{"formula": "monoclinic I6TiZr", "sg": "C2/m, monoclinic", "xc": "r²SCAN+U+rVV10", "volume [A^3/atom]": 38}
{"formula": "vacancy-ordered double perovskite Cs2PtBr6", "sg": "Fm-3m", "xc": "LDA", "volume [A^3/atom]": 30}
{"formula": "orthorhombic BaGaIn4", "sg": "Cmcm, orthorhombic", "xc": "r2SCAN", "volume [A^3/atom]": 28}
{"formula": "rhombohedral CoI2LuSbSc", "sg": "R3m, rhombohedral", "xc": "r²SCAN+rVV10", "volume [A^3/atom]": 28}
{"formula": "cubic AgSc2Sn", "sg": "Fm-3m, cubic", "xc": "TPSS", "volume [A^3/atom]": 21}
{"formula": "BeO", "sg": "F-43m", "xc": "CHGNet 0.3.0 (machine-learned potential)", "volume [A^3/atom]": 7, "experiment": "BeO (P63mc): volume 6.90 Å³/atom (diffraction)"}
{"formula": "antifluorite K2O", "xc": "r2SCAN", "volume [A^3/atom]": 21, "experiment": "volume 22.22 Å³/atom (diffraction)"}
{"formula": "LiTaSe3", "sg": "R3c", "xc": "HISS+SOC", "volume [A^3/atom]": 22}
{"formula": "C6H16O4P2", "sg": "P-1", "xc": "rVV10", "volume [A^3/atom]": 9, "experiment": "volume 9.21 Å³/atom (294 K, diffraction)"}
{"formula": "rhombohedral AlCdSbTe", "sg": "R3m, rhombohedral", "xc": "HSEsol", "volume [A^3/atom]": 31}
{"formula": "monoclinic Al6C3S2Te", "sg": "C2, monoclinic", "xc": "r2SCAN", "volume [A^3/atom]": 16}
{"formula": "triclinic Br3ClW", "sg": "P-1, triclinic", "xc": "r²SCAN+U+rVV10", "volume [A^3/atom]": 28}